DFT-r2SCAN predicts that CaHfIr (space group P4/nmm, #129) has an energy above hull of 27 meV/atom, a cohesive energy of 5.86 eV/atom, a states at Fermi level of 1.02 per eV per atom, an unenhanced Sommerfeld coefficient of 7.23 mJ/(mol K²), a density of 9.31 g/cm³ and a formation energy with spin-orbit coupling of -0.672 eV/atom.
DFT-r2SCAN gives As2CaLaPd5 (space group P4/mmm, #123) an energy above hull of 64 meV/atom, a cohesive energy of 4.42 eV/atom, a states at Fermi level of 0.22 per eV per atom, an unenhanced Sommerfeld coefficient of 4.77 mJ/(mol K²) and a density of 8.59 g/cm³.
r2SCAN+rVV10 predicts that BMnY (space group P4/nmm, #129) has an energy above hull of 53 meV/atom, a cohesive energy of 5.03 eV/atom, a states at Fermi level of 0.54 per eV per atom, an unenhanced Sommerfeld coefficient of 3.78 mJ/(mol K²) and a density of 5.17 g/cm³.
DFT-r2SCAN gives Au3Ti2Zr3 (space group P63/mcm, #193) an energy above hull of 12 meV/atom, a cohesive energy of 5.07 eV/atom, a states at Fermi level of 0.69 per eV per atom, an unenhanced Sommerfeld coefficient of 12.96 mJ/(mol K²), a density of 10.35 g/cm³ and a formation energy with spin-orbit coupling of -0.530 eV/atom.
DFT-r2SCAN gives MoTi2V2 (space group C2/m, #12) an energy above hull of 42 meV/atom, a cohesive energy of 4.89 eV/atom, a states at Fermi level of 1.25 per eV per atom, an unenhanced Sommerfeld coefficient of 14.75 mJ/(mol K²) and a density of 6.39 g/cm³.
DFT-r2SCAN predicts that Al2NbPt9 (space group P4/mmm, #123) has an energy above hull of 0.0 meV/atom, a cohesive energy of 6.13 eV/atom, a states at Fermi level of 0.40 per eV per atom, an unenhanced Sommerfeld coefficient of 11.3 mJ/(mol K²), a density of 17.48 g/cm³ and a formation energy with spin-orbit coupling of -0.713 eV/atom.
DFT-r2SCAN gives C2GeHf4Si (space group P-6m2, #187) an energy above hull of 86 meV/atom, a cohesive energy of 7.02 eV/atom, a states at Fermi level of 0.35 per eV per atom, an unenhanced Sommerfeld coefficient of 6.48 mJ/(mol K²), a density of 11.14 g/cm³ and a formation energy with spin-orbit coupling of -0.868 eV/atom.
DFT-r2SCAN predicts that GeLa2Pt4Zn3 (space group P-4m2, #115) has an energy above hull of 40 meV/atom, a cohesive energy of 4.80 eV/atom, a states at Fermi level of 0.48 per eV per atom, an unenhanced Sommerfeld coefficient of 11.4 mJ/(mol K²), a density of 11.33 g/cm³ and a formation energy with spin-orbit coupling of -0.883 eV/atom.
DFT-r2SCAN predicts that IrPd3Sb4Sr2 (space group P-4m2, #115) has an energy above hull of 46 meV/atom, a cohesive energy of 4.06 eV/atom, a states at Fermi level of 0.53 per eV per atom, an unenhanced Sommerfeld coefficient of 12.5 mJ/(mol K²), a density of 8.40 g/cm³ and a formation energy with spin-orbit coupling of -0.731 eV/atom.
DFT-r2SCAN gives Ca2Rh4Sb3Zn (space group P-4m2, #115) an energy above hull of 38 meV/atom, a cohesive energy of 4.24 eV/atom, a states at Fermi level of 0.52 per eV per atom, an unenhanced Sommerfeld coefficient of 12.2 mJ/(mol K²), a density of 7.58 g/cm³ and a formation energy with spin-orbit coupling of -0.732 eV/atom.
DFT-r2SCAN gives AlCu6Sn (space group Pmm2, #25) an energy above hull of 35 meV/atom, a cohesive energy of 3.85 eV/atom, a states at Fermi level of 0.28 per eV per atom, an unenhanced Sommerfeld coefficient of 5.36 mJ/(mol K²), a density of 8.38 g/cm³ and a formation energy with spin-orbit coupling of -0.067 eV/atom.
Experimentally, BCr2 (Fddd) has a Sommerfeld coefficient of 11.1 mJ/(mol K²) (from 2 to 10 K, from the heat capacity, on a polycrystal). Experimentally, BCr2 (phase not stated) has a density of 6.57 g/cm³ (X-ray density). DFT-r2SCAN predicts that BCr2 (space group Pnma, #62) has an energy above hull of 135 meV/atom, a cohesive energy of 4.54 eV/atom, a states at Fermi level of 0.67 per eV per atom, an unenhanced Sommerfeld coefficient of 4.77 mJ/(mol K²) and a density of 6.68 g/cm³.
DFT-r2SCAN gives BaRhPdGe2 (space group I-4m2) an energy above hull of 54 meV/atom, a cohesive energy of 4.58 eV/atom, a states at Fermi level of 0.69 per eV per atom, an unenhanced Sommerfeld coefficient of 8.15 mJ/(mol K²) and a density of 7.42 g/cm³.
DFT-r2SCAN gives Mn2Sb3Te (space group Pm, #6) an energy above hull of 105 meV/atom, a cohesive energy of 2.90 eV/atom, a states at Fermi level of 0.39 per eV per atom, an unenhanced Sommerfeld coefficient of 5.52 mJ/(mol K²), a density of 6.56 g/cm³ and a formation energy with spin-orbit coupling of -0.175 eV/atom.
r2SCAN+rVV10 predicts that CLa2 (space group Cmce, #64) has an energy above hull of 0.0 meV/atom, a cohesive energy of 5.61 eV/atom, a states at Fermi level of 0.60 per eV per atom, an unenhanced Sommerfeld coefficient of 4.20 mJ/(mol K²) and a density of 5.83 g/cm³.
DFT-r2SCAN gives Pt7Ru5 (space group Cm, #8) an energy above hull of 13 meV/atom, a cohesive energy of 5.96 eV/atom, a states at Fermi level of 0.88 per eV per atom, an unenhanced Sommerfeld coefficient of 25.0 mJ/(mol K²), a density of 17.82 g/cm³ and a formation energy with spin-orbit coupling of -0.012 eV/atom.
DFT-r2SCAN gives B2OsTb (space group Pnma, #62) (remark: 4f levels left out) an energy above hull of 0.0 meV/atom, a states at Fermi level of 0.38 per eV per atom, an unenhanced Sommerfeld coefficient of 3.56 mJ/(mol K²), a density of 12.32 g/cm³ and a formation energy with spin-orbit coupling of -0.625 eV/atom.
DFT-r2SCAN predicts that BiNTi3 (space group Cmcm, #63) has an energy above hull of 51 meV/atom, a cohesive energy of 5.15 eV/atom, a states at Fermi level of 0.72 per eV per atom, an unenhanced Sommerfeld coefficient of 8.50 mJ/(mol K²), a density of 7.60 g/cm³ and a formation energy with spin-orbit coupling of -0.903 eV/atom.
DFT-r2SCAN predicts that Ge13Os4Sm3 (space group Pm-3n, #223) (remark: 4f levels left out) has an energy above hull of 43 meV/atom, a states at Fermi level of 0.39 per eV per atom, an unenhanced Sommerfeld coefficient of 18.2 mJ/(mol K²), a density of 9.57 g/cm³ and a formation energy with spin-orbit coupling of -0.332 eV/atom.
r2SCAN+rVV10 gives Ba6N3Te (space group P21/m, #11) an energy above hull of 60 meV/atom, a cohesive energy of 3.95 eV/atom, a states at Fermi level of 0.10 per eV per atom, an unenhanced Sommerfeld coefficient of 2.4 mJ/(mol K²), a density of 5.01 g/cm³ and a formation energy with spin-orbit coupling of -0.921 eV/atom.
DFT-r2SCAN predicts that GaMg (space group P4/mmm, #123) has an energy above hull of 46 meV/atom, a cohesive energy of 2.40 eV/atom, a states at Fermi level of 0.31 per eV per atom, an unenhanced Sommerfeld coefficient of 1.48 mJ/(mol K²) and a density of 4.24 g/cm³.
DFT-r2SCAN gives La8AuGa2 (space group C2/m) an energy above hull of 35 meV/atom, a cohesive energy of 4.10 eV/atom, a states at Fermi level of 0.86 per eV per atom, an unenhanced Sommerfeld coefficient of 22.3 mJ/(mol K²), a density of 6.99 g/cm³ and a formation energy with spin-orbit coupling of -0.419 eV/atom.
r2SCAN+rVV10 predicts that MnTe3U (space group Cmcm, #63) has an energy above hull of 24 meV/atom, a cohesive energy of 4.22 eV/atom, a states at Fermi level of 0.48 per eV per atom, an unenhanced Sommerfeld coefficient of 5.70 mJ/(mol K²), a density of 7.97 g/cm³ and a formation energy with spin-orbit coupling of -0.817 eV/atom.
DFT-r2SCAN predicts that Mn2RuGe (space group F-43m) has an energy above hull of 35 meV/atom, a cohesive energy of 4.38 eV/atom, a states at Fermi level of 0.64 per eV per atom, an unenhanced Sommerfeld coefficient of 6.04 mJ/(mol K²) and a density of 8.71 g/cm³.